Calculated properties

Crystal	Space group	System	Method	Remark	Result	experiment
NiGe	P6/mmm	-	DFT-r2SCAN	-	plasma frequency 4.96 eV; rms Fermi velocity 4.77 ×10⁵ m/s; resistivity times mean free path 10.4 ×10⁻¹⁶ Ω m²; lowest plasma frequency 3.97 eV; highest plasma frequency 6.51 eV; resistivity times mean free path along best axis 6.97 ×10⁻¹⁶ Ω m²	-
Co₃B	I-4	-	r2SCAN+SOC	-	spin magnetisation 1.43 T	Co3B (Pnma): net moment 0.825 μB/atom (at a low temperature, on a bulk sample)
SnSi₂O₆	C2/c	electrons	r2SCAN+SOC	-	Seebeck coefficient at 300 K (doping 1e+18 per cm³) -403 μV/K; Seebeck coefficient at 300 K (doping 1e+19 per cm³) -213 μV/K; Seebeck coefficient at 300 K (doping 1e+20 per cm³) -69 μV/K	-
PtAg4Au	C2/m	-	DFT-r2SCAN	-	bulk modulus 133 GPa	-
C₈H₁₀Cd₂N₄O₁₀S	P-1	-	r2SCAN+rVV10	-	shear modulus 9.6 GPa; Young's modulus 25.2 GPa; Poisson ratio 0.31; density 2.62 g/cm³; hydrostatic bulk modulus 16.9 GPa; universal anisotropy index 7.0	-
ordered Sn₀.₆Si₀.₄	Imma	-	GFN1-xTB (tight binding)	without LO-TO splitting	highest zone-center phonon 423 cm-1	-
Dy₃Pt₂Ga₉	Immm	-	DFT-r2SCAN	-	volume 18.1 Å³/atom	-
Rh₃Ni₂	I4/mmm	Pd-on-Rh substitution (Pd_Rh) (next to 4 Ni and 8 Rh), on 1 of 15 sublattice sites	r2SCAN+SOC	-	density of states within about 0.4 eV of the Fermi level 1.598 states/eV per atom	-
Sr₄Zr₃O₁₀	I4/mmm	-	DFT-r2SCAN	-	volume 14.8 Å³/atom	-
BaAg₂Sn	R-3m	-	DFT-r2SCAN	-	states at the Fermi level per eV per atom of its element (Ba 5d) 0.48; states at the Fermi level per eV per atom of its element (Ag 4d) 0.034; states at the Fermi level per eV per atom of its element (Sn 5s) 0.039; states at the Fermi level per eV per atom of its element (Sn 5p) 0.31	-
BiInNbO₆	P4₂nm	-	DFT-r2SCAN	-	states at the Fermi level 0.18 per eV per atom	-
MgPdTeO₆	P-31c	-	DFT-r2SCAN	without LO-TO splitting	highest zone-center phonon 698 cm-1	-
C₁₆H₁₆CoN₂O₄	P-1	-	r2SCAN+rVV10	-	mean Bader charge (N) -1.32 e; mean Bader charge (H) 0.06 e; mean Bader charge (Co) 1.41 e; mean Bader charge (C) 0.34 e; mean Bader charge (O) -1.27 e	-
SrCu(SeO₃)₂	C2/c	temp. 300 K	DFT-r2SCAN	-	median free path (heat carriers) 15 nm; median speed (heat carriers) 2.0 km/s; median lifetime (heat carriers) 7.1 ps	-
KGaS₃	Cmc2₁	-	BEEF-vdW	-	formation energy -0.53 eV/atom	-
Cu₂ReCl₆	Pnn2	-	r2SCAN+rVV10	-	formation energy -0.79 eV/atom	-